formula; space group; system; theory; remark; result; experiment
InSnSb; R3m; -; r2SCAN+rVV10; -; "nearest neighbours (Sn–Sb) 2.96 Å; nearest neighbours (In–Sb) 3.09 Å"; -
C14H20O5; P21; -; r2SCAN+rVV10; -; formation energy -0.32 eV per atom; -
Ti4CoZn; P4/mmm; -; r²SCAN; -; largest spin moment within a sphere 1.24 μB; -
C14H12O10Pb2S2; P21/c; -; r2SCAN+rVV10; -; "field gradient Vzz (Pb) -13.1 ×10²¹ V/m²; field gradient's asymmetry (Pb) 0.39; field gradient Vzz (S) -0.98 ×10²¹ V/m²; field gradient's asymmetry (S) 0.28; quadrupole coupling size (S) 1.65 MHz; highest NQR line (S) 0.836 MHz"; -
BaCe2O2Te2; I4/mmm; -; HSE06; -; theoretical least direct gap 1.88 eV; -
CoCu47Sn16; Cm; dilute limit of Co doping; PBEsol; -; "heat of solution of the dopant 0.31 eV; heat of solution of the dopant at saturation 0.51 eV; change of volume by one atom of the dopant -2.7 Å³; binding energy of the dopant with a vacancy 0.06 eV"; -
KTaO3; Pm-3m; -; HSE06; -; volume 12.7 Å³ per atom; volume 12.69 Å³/atom (298 K, diffraction)
Ag2BiAlS4; Pmn21; -; r²SCAN; -; "field gradient Vzz (Al) 0.99 ×10²¹ V/m²; field gradient's asymmetry (Al) 0.89; quadrupole coupling size (Al) 3.50 MHz; highest NQR line (Al) 0.941 MHz"; -
LiBa2AgP2; P-6m2; -; LDA; -; theoretical band gap 0.37 eV; -
Ni2In-type strontium difluoride; -; p-type transport; r2SCAN with spin–orbit coupling; -; "highest power factor over relaxation time (300 K) 17 ×10¹⁰ W/(m K² s); highest power factor over relaxation time (600 K) 37 ×10¹⁰ W/(m K² s); highest power factor over relaxation time (900 K) 45 ×10¹⁰ W/(m K² s)"; -
NdYBr3; C2/m; -; r2SCAN+rVV10; 4f levels left out; theoretical band gap 0.70 eV; -
perovskite TbVO3; Pnma; -; r2SCAN+U; -; "density 7.55 g/cm³; energy above competing phases -66 meV/atom"; -